Computed values

DFT (r2SCAN) run on BaPbO3 (space group Pnma) finished: volume per atom = 15.8 A^3/atom [lab value: BaPbO3 (C2/m): volume 15.47 Å³/atom (diffraction)]
r²SCAN+D4 run on C3H6S4 (space group P1) finished: volume per atom = 14.0 A^3/atom
DFT (r2SCAN) run on NaAlP2S6 (space group Fdd2) finished: volume per atom = 23.6 A^3/atom
DFT (r2SCAN) run on Ac2PtGe (space group Amm2) finished: volume per atom = 29.3 A^3/atom
DFT (r2SCAN) run on CeGa6 (space group P4/nbm) finished: volume per atom = 19.9 A^3/atom [lab value: volume 20.07 Å³/atom (diffraction)]
rSCAN run on rock-salt SnSe (space group Fm-3m), -1.2% biaxial strain in the (110) plane finished: volume per atom = 26.7 A^3/atom [lab value: unstrained SnSe (Fm-3m): volume 27.27 Å³/atom (diffraction)]
DFT-PBE run on BaB6 (space group Pm-3m) finished: volume per atom = 11.1 A^3/atom [lab value: volume 11.11 Å³/atom (diffraction)]
PET-OMat-S (machine-learned potential) run on Zr2CP (space group P-3m1) finished: volume per atom = 15.7 A^3/atom
r²SCAN+rVV10 run on TaOBr3 (space group P42/mnm) finished: volume per atom = 25.8 A^3/atom
hybrid DFT (HSE06) run on MnO (space group Cmc21) finished: volume per atom = 13.1 A^3/atom [lab value: MnO (Fm-3m): volume 10.97 Å³/atom (diffraction)]
DFT (r2SCAN) run on Zr5BeSn3 (space group P63/mcm) finished: volume per atom = 20.8 A^3/atom
DFT-PBEsol run on TiNb2Ru3 (space group P4/mmm) finished: volume per atom = 15.0 A^3/atom